DFT results

We ran r²SCAN on orthorhombic GaY<sub>3</sub>O<sub>6</sub> [Cmc2<sub>1</sub>] and found that its r2SCAN full-QHA average linear CTE at 300 K is 8.9 ppm/K and its absolute ratio of negative- to positive-Grüneisen mode contributions to thermal expansion at 300 K, calculated with r²SCAN is 0.00 %. As measured, GaY3O6 (Cmc21) has a linear thermal expansion coefficient of 10.7 10⁻⁶/K (polycrystal, 69.98% dense, 295 to 1273 K, dilatometry).